DFT results

AuYBaTe₂S [#63]
functional: r²SCAN+rVV10
V_zz at the Ba nucleus: -1.10 ×10²¹ V/m²
EFG asymmetry (Ba): 0.60
absolute value of the nuclear quadrupole coupling constant of barium: 6.27 MHz
highest zero-field quadrupole resonance frequency of the Ba nuclei: 3.32 MHz
V_zz at the Y nucleus: -1.59 ×10²¹ V/m²
EFG asymmetry (Y): 0.77

B2 ScRh [Pm-3m]
functional: B3LYP
E_form: -1.33 eV per atom
observed: formation enthalpy -189 kJ/mol

Cu2HgSiTe2S2 [C2], Te vacancy
functional: DD-RSH-CAM
remark: further charges may be stable
(0/+2) level relative to the valence band maximum: 0.11 eV
(0/+2) level's depth below the conduction band minimum: 1.18 eV
(-1/0) level relative to the valence band maximum: 0.99 eV
(-1/0) level's depth below the conduction band minimum: 0.30 eV

Ni₁₀ZrLa [#47]
functional: r2SCAN
magnetic moment at the La site: -0.07 μB
magnetic moment at the Zr site: -0.11 μB